Crystal & Symmetry & System & Method & Remark & Result & measured \\
\hline
tetragonal CuZr$_2$ & - & - & PET-MAD, harmonic (on a structure that the potential relaxed and DFT didn't) & - & upper edge divided by lower edge of the lowest-frequency gap in the phonon spectrum computed with a machine-learning force field (1 without a gap) 1; E$_{ZP}$ (ML potential) 24.5 meV/atom; vibrational contribution to the entropy at T = 298 K (ML potential) 116.1 J/(mol K); harmonic heat capacity at 298 K by a learned potential 72.0 J/(mol K) & - \\
skutterudite Os$_4$LaSb$_{12}$ & - & - & PBEsol, quasi-harmonic to first order, at constant pressure, with the electrons' part, if any & - & PBEsol specific heat at constant pressure at 300 K 418 J/(mol K) & - \\
AlB2-type titanium diboride (TiB2) & No. 191 & at 5 gigapascals & GGA-PBEsol & - & lowest Γ-point phonon frequency excluding acoustic modes (imaginary reported as negative) 539.2 cm⁻¹; mean linear thermal expansivity at 300 K 4.253 ppm/K; linear thermal expansivity normal to the c-axis at 300 K 3.183 ppm/K; linear expansion coefficient α$_{∥c}$ at 300 K 6.394 ppm/K; mean Gruneisen parameter ⟨γ⟩ (300 K) 1.256; Cp (300 K) 42.81 J/(mol K) & TiB2 (P6/mmm) at ambient pressure: linear thermal expansion coefficient 8 10⁻⁶/K, linear thermal expansion coefficient 6.63 10⁻⁶/K (polycrystal, in the basal plane, 298 to 1023 K, high-temperature X-ray diffraction), heat capacity 10.58 cal/(mol K) (298 K); TiB2 (hexagonal, P6/mmm) at ambient pressure: linear thermal expansion coefficient 8.6 10⁻⁶/K (along c, 298 to 1273 K) \\
tetragonal TlInSe2 & I4/mcm & element: Tl & PBEsol, harmonic, at constant volume & - & vibrational heat capacity at 298 K from PBEsol harmonic phonon calculations 97.2 J/(mol K) & - \\
diamond-cubic Ge & Fd-3m & - & PET-OMAD-S (machine-learned potential) & - & Cp (300 K) 23.24 J/(mol K); third-law entropy at 298.15 K 32.95 J/(mol K) & heat capacity 23.4 J/(mol K) (diamond, 298 K), standard entropy 31.09 J/(mol K) (298.15 K, evaluated compilation) \\
ordered Ta$_{0.5}$Nb$_{0.5}$C & No. 141 & - & PBEsol, harmonic, at constant volume & - & vibrational heat capacity at 298 K from PBEsol harmonic phonon calculations 36.4 J/(mol K) & - \\
fcc silver (Ag) & - & - & GGA-PBEsol & - & mean linear thermal expansivity at 300 K 16.67 ppm/K; mean Gruneisen parameter ⟨γ⟩ (300 K) 2.449; Cp (300 K) 25.31 J/(mol K); third-law entropy at 298.15 K 41.32 J/(mol K) & linear thermal expansion coefficient 19.1 10⁻⁶/K (fcc, 273 to 373 K), Grüneisen parameter 2.34 (fcc, from thermal expansion, bulk modulus and heat capacity), heat capacity 25.351 J/(mol K) (fcc, 298 K), standard entropy 10.21 cal/(mol K) (298 K, third-law calorimetry) \\
wurtzite magnesium telluride (MgTe) & - & - & GGA-PBEsol & - & third-law entropy at 298.15 K 78.26 J/(mol K) & standard entropy 74.5 J/(mol K) (hexagonal, 298 K) \\
ZnYCsSe$_3$ & No. 63 & element: Cs & a learned potential, harmonic, at constant volume, on a structure that the potential relaxed and DFT didn't & - & harmonic heat capacity at 298 K by a learned potential 144.0 J/(mol K) & - \\
PdMgSr & No. 129 & - & r2SCAN, harmonic & - & upper edge divided by lower edge of the lowest-frequency gap in the r2SCAN phonon spectrum (set to 1 without a gap) 1.2; r2SCAN ZPE 24.5 meV/atom; r2SCAN vibrational entropy at 298 K 120.6 J/(mol K) & - \\
ThGe & No. 225 & - & PBEsol, quasi-harmonic to first order, at constant pressure & - & PBEsol specific heat at constant pressure at 300 K 49.2 J/(mol K) & - \\
shandite-type Ni3Pb2Se2 & R-3m & - & GGA-PBEsol & doubtful: differences from other cells or methods may come from unequal k-meshes, smearings or other settings & mean linear thermal expansivity at 300 K 19.22 ppm/K; linear thermal expansivity normal to the c-axis at 300 K 17.79 ppm/K; linear expansion coefficient α$_{∥c}$ at 300 K 22.06 ppm/K; mean Gruneisen parameter ⟨γ⟩ (300 K) 1.852; Cp (300 K) 175.35 J/(mol K); third-law entropy at 298.15 K 292.60 J/(mol K) & - \\
Pb$_3$Nb$_2$Zr$_3$As & No. 193 & - & a learned potential, quasi-harmonic to first order, at constant pressure, on a structure that the potential relaxed and DFT didn't & - & MLIP-predicted specific heat at constant pressure at 300 K 217.8 J/(mol K) & - \\
Ba & Im-3m & at 1.5 GPa & GGA-PBEsol & - & mean linear thermal expansivity at 300 K 8.296 ppm/K; mean Gruneisen parameter ⟨γ⟩ (300 K) 0.385; Cp (300 K) 25.71 J/(mol K); third-law entropy at 298.15 K 60.68 J/(mol K) & Ba (Im-3m) at ambient pressure: linear thermal expansion coefficient 20.6 10⁻⁶/K (298 K, CRC Handbook value), heat capacity 28.2 J/(mol K) (298 K); Ba (bcc, Im-3m) at ambient pressure: Grüneisen parameter 0.9, standard entropy 62.8 J/(mol K) (298 K) \\
Y$_5$Sr$_2$As$_4$ & No. 164 & element: Sr & a learned potential, harmonic, on a structure that the potential relaxed and DFT didn't & - & upper edge divided by lower edge of the lowest-frequency gap in the phonon spectrum computed with a machine-learning force field (1 without a gap) 1; E$_{ZP}$ (ML potential) 25.6 meV/atom; vibrational contribution to the entropy at T = 298 K (ML potential) 419 J/(mol K); Sr phonon band center (MLIP) 77 cm⁻¹ & - \\
niobium monoxide (NbO) & No. 221 & at 3 gigapascals & GGA-PBEsol & - & lowest Γ-point phonon frequency excluding acoustic modes (imaginary reported as negative) 168.2 cm⁻¹; mean linear thermal expansivity at 300 K 4.516 ppm/K; mean Gruneisen parameter ⟨γ⟩ (300 K) 1.383; Cp (300 K) 40.08 J/(mol K); third-law entropy at 298.15 K 38.94 J/(mol K) & NbO (Pm-3m) at ambient pressure: linear thermal expansion coefficient 4.8 10⁻⁶/K (295 to 1123 K, quoted in a table), heat capacity 41.18 J/(mol K) (300 K), standard entropy 48.1 J/(mol K) (298 K) \\